Calculated properties

C$_{16}$H$_{11}$ClN$_{2}$O$_{4}$ in No. 2 by r2SCAN+rVV10 -> electrons per atom (filled shells, C 2p) 2.7, band centre from the valence band top (filled shells, C 2p) -4.64 eV, electrons per atom (filled shells, H 1s) 0.7, band centre from the valence band top (filled shells, H 1s) -5.66 eV, electrons per atom (filled shells, O 2p) 4.5, band centre from the valence band top (filled shells, O 2p) -3.43 eV
C$_{3}$H$_{5}$ClN$_{2}$O in No. 14 by r2SCAN+rVV10 -> electron mass (along b) 1.6 m_e, electron mass (at 5° from the normal to the ab plane) 2.5 m_e, electron mass (at 5° from a) 4.6 m_e
glassy Si$_{0.778}$N$_{0.222}$:H (19 at.% H, 2.310 g/cm3) by r2SCAN+rVV10 (remark: a learned potential made the glass) -> electronic dielectric constant 10.5, static dielectric constant 12.8
BiAs$_{3}$Se$_{6}$ in No. 11 by DFT-HSE06 -> calculated band gap 1.0 eV
Zn$_{2}$Sr$_{3}$P$_{4}$ in No. 12, p-type conduction by r2SCAN + spin-orbit coupling (remark: The undoped crystal's own electrons and holes change the coefficient by 10 μV/K or more up to 10²⁰ per cm³ at 300 K, up to 10²⁰ at 600 K and up to 10²⁰ at 900 K, and the second set's often at heavier doping and lower temperature too. Those values, of which some even have their sign reversed, hang on the overlap, and on giving electrons and holes the same relaxation time. r2SCAN can close a real gap. HSE06 gives these bands a gap of 0.26 eV) -> highest power factor over relaxation time (300 K) 3.2 ×10¹⁰ W/(m K² s), highest power factor over relaxation time (600 K) 6.4 ×10¹⁰ W/(m K² s), highest power factor over relaxation time (900 K) 8.5 ×10¹⁰ W/(m K² s)
IrRhNiHf in No. 47 by DFT-r2SCAN -> interband ε2 (0.5 eV) 35, interband ε2 (0.75 eV) 45, interband ε2 (1 eV) 40, interband ε2 (1.25 eV) 33, interband ε2 (1.5 eV) 24, interband ε2 (2 eV) 17
In$_{2}$Ru$_{3}$Y$_{12}$ in No. 139 by DFT-r2SCAN -> electrons per atom (filled shells, In 5p) 2.7, band centre from the Fermi level (filled shells, In 5p) -1.53 eV
SnKF$_{3}$ in No. 2 by DFT-r2SCAN -> elastic constant (C11) 53.6 GPa, elastic constant (C12) 10.7 GPa, elastic constant (C13) 10.4 GPa, elastic constant (C22) 29.2 GPa, elastic constant (C23) 12.2 GPa, elastic constant (C33) 28.7 GPa
CrSn2F6 in C2/c by r2SCAN+U+rVV10 -> effective density of valence states at 300 K 9.6e+20 per cm³, distance to the next valence band of its spin 0.00 eV, distance to the valence top of the other spin 1.67 eV
Sb$_{2}$Te$_{3}$ in No. 12 by DFT-HSE06 -> calculated least direct gap 0.61 eV, calculated band gap with spin-orbit coupling 0.39 eV, calculated least direct gap with spin-orbit coupling 0.48 eV [observed: Sb2Te3 (layered quintuple-layer structure, R-3m): band gap 0.2 eV (scanning tunneling spectroscopy)]
Zn$_{2}$MgSr$_{8}$ in No. 12 by DFT-r2SCAN -> formation energy 0.0 eV/atom
A15 Cr$_{3}$Si by BLYP -> volume 12 Å³/atom [observed: volume 11.81 Å³/atom (diffraction)]